{"formula": "B2 OsTi", "sg": "Pm3̄m", "xc": "PBEsol", "single-crystal elastic constant C44 [GPa]": 126.5, "Poisson's ratio (Voigt–Reuss–Hill average)": 0.274, "aggregate compressional wave velocity VP [km/s]": 5.793, "isotropic aggregate VS [km/s]": 3.234, "θD^el [K]": 441.2}
{"formula": "ZnCd₂S₃", "sg": "P3m1", "xc": "PET-OMAD-S (machine-learned potential)", "single-crystal elastic constant C44 [GPa]": 17.75, "Poisson's ratio (Voigt–Reuss–Hill average)": 0.353, "aggregate compressional wave velocity VP [km/s]": 4.414, "isotropic aggregate VS [km/s]": 2.101, "θD^el [K]": 248.0}
{"formula": "In2PAs", "sg": "I-42d", "xc": "GFN1-xTB (tight binding)", "single-crystal elastic constant C44 [GPa]": 25.36, "Poisson's ratio (Voigt–Reuss–Hill average)": 0.356, "hardness (Vickers, empirical estimate) [GPa]": 2.867, "aggregate compressional wave velocity VP [km/s]": 4.075, "isotropic aggregate VS [km/s]": 1.927, "θD^el [K]": 214.5}
{"formula": "fluorite-type CoSi₂", "experimental value": "C44 = 84 GPa (single crystal, 298 K, ultrasonic), plasma energy = 5.8 eV (optical)", "xc": "PBEsol", "single-crystal elastic constant C44 [GPa]": 93.10, "Drude plasma energy ħω_p averaged over directions [eV]": 6.469, "ρ0λ averaged over transport directions [10⁻¹⁶ Ω m²]": 9.189, "Poisson's ratio (Voigt–Reuss–Hill average)": 0.334, "aggregate compressional wave velocity VP [km/s]": 7.568, "isotropic aggregate VS [km/s]": 3.783}
{"formula": "NbTaN", "sg": "P3m1", "xc": "SevenNet-l3i5 (machine-learned potential)", "single-crystal elastic constant C44 [GPa]": 89.05, "Poisson's ratio (Voigt–Reuss–Hill average)": 0.345, "aggregate compressional wave velocity VP [km/s]": 5.647, "isotropic aggregate VS [km/s]": 2.743, "θD^el [K]": 383.1}
{"formula": "ScSe", "sg": "P6₃/mmc", "case": "on the lattice of ScTe", "xc": "PET-OMAD-S (machine-learned potential)", "single-crystal elastic constant C44 [GPa]": 27.95, "Poisson's ratio (Voigt–Reuss–Hill average)": 0.196, "aggregate compressional wave velocity VP [km/s]": 3.774, "isotropic aggregate VS [km/s]": 2.320, "θD^el [K]": 262.3}
{"formula": "Ga₂PSb", "sg": "P4̄m2", "xc": "PBEsol", "single-crystal elastic constant C44 [GPa]": 47.28, "Poisson's ratio (Voigt–Reuss–Hill average)": 0.251, "hardness (Vickers, empirical estimate) [GPa]": 5.821, "aggregate compressional wave velocity VP [km/s]": 4.796, "isotropic aggregate VS [km/s]": 2.766, "θD^el [K]": 316.7}
{"formula": "Al₃NiCoRu", "sg": "P4mm", "xc": "SevenNet-0 (machine-learned potential)", "single-crystal elastic constant C44 [GPa]": 80.74, "Poisson's ratio (Voigt–Reuss–Hill average)": 0.368, "aggregate compressional wave velocity VP [km/s]": 6.483, "isotropic aggregate VS [km/s]": 2.966, "θD^el [K]": 429.2}
{"formula": "AlMgSi", "sg": "P4/nmm", "xc": "PET-OMAD-S (machine-learned potential)", "single-crystal elastic constant C44 [GPa]": 11.65, "Poisson's ratio (Voigt–Reuss–Hill average)": 0.356, "aggregate compressional wave velocity VP [km/s]": 5.906, "isotropic aggregate VS [km/s]": 2.795, "θD^el [K]": 358.7}
{"formula": "MgGeN₂", "sg": "R3̄m", "xc": "PET-MAD-S 1.6+D3(BJ) (machine-learned potential)", "single-crystal elastic constant C44 [GPa]": 149.2, "Poisson's ratio (Voigt–Reuss–Hill average)": 0.198, "aggregate compressional wave velocity VP [km/s]": 8.791, "isotropic aggregate VS [km/s]": 5.398, "θD^el [K]": 845.5}
{"formula": "AuGa2", "sg": "Fm-3m", "case": "on the lattice of PtGa2", "xc": "r2SCAN", "single-crystal elastic constant C44 [GPa]": 26.21, "Drude plasma energy ħω_p averaged over directions [eV]": 8.143, "ρ0λ averaged over transport directions [10⁻¹⁶ Ω m²]": 9.934, "Poisson's ratio (Voigt–Reuss–Hill average)": 0.435, "aggregate compressional wave velocity VP [km/s]": 3.847, "isotropic aggregate VS [km/s]": 1.303}
{"formula": "Na₂Te", "sg": "Fm3̄m", "xc": "PBEsol", "single-crystal elastic constant C44 [GPa]": 12.24, "Poisson's ratio (Voigt–Reuss–Hill average)": 0.260, "aggregate compressional wave velocity VP [km/s]": 3.434, "isotropic aggregate VS [km/s]": 1.956, "θD^el [K]": 204.3}
{"formula": "AlTi", "sg": "I4₁/amd", "experimental value": "AlTi (γ, P4/mmm): Poisson's ratio = 0.238", "xc": "PET-OMAD-S (machine-learned potential)", "single-crystal elastic constant C44 [GPa]": 54.96, "Poisson's ratio (Voigt–Reuss–Hill average)": 0.321}
{"formula": "AlN", "case": "at 20 GPa", "experimental value": "AlN (P63mc) at ambient pressure: C44 = 118 GPa, Poisson's ratio = 0.25 (ceramic, hot-pressed), longitudinal speed of sound = 10.92 km/s (single crystal, average of measured single-crystal elastic constants), transverse speed of sound = 6280 m/s (ceramic), Debye temperature = 966 K (single crystal, from elastic constants, average of measured single-crystal elastic constants)", "xc": "PET-OMAD-S (machine-learned potential)", "single-crystal elastic constant C44 [GPa]": 102.5, "Poisson's ratio (Voigt–Reuss–Hill average)": 0.319, "aggregate compressional wave velocity VP [km/s]": 10.91, "isotropic aggregate VS [km/s]": 5.630, "θD^el [K]": 882.9}
{"formula": "ZnBeSeTe", "sg": "R3m", "xc": "PET-OMAD-S (machine-learned potential)", "single-crystal elastic constant C44 [GPa]": 28.28, "Poisson's ratio (Voigt–Reuss–Hill average)": 0.267, "aggregate compressional wave velocity VP [km/s]": 4.435, "isotropic aggregate VS [km/s]": 2.500, "θD^el [K]": 294.6}
{"formula": "Hf3NbB8", "sg": "P6/mmm", "xc": "PET-OMAD-S (machine-learned potential)", "single-crystal elastic constant C44 [GPa]": 228.5, "maximum zone-centre vibrational frequency of the computational cell [cm⁻¹]": 770.4, "alloy formation enthalpy from the P6/mmm parent compounds HfB₂ and NbB₂ [meV atom⁻¹]": -10.91, "Poisson's ratio (Voigt–Reuss–Hill average)": 0.157, "aggregate compressional wave velocity VP [km/s]": 6.971, "isotropic aggregate VS [km/s]": 4.447}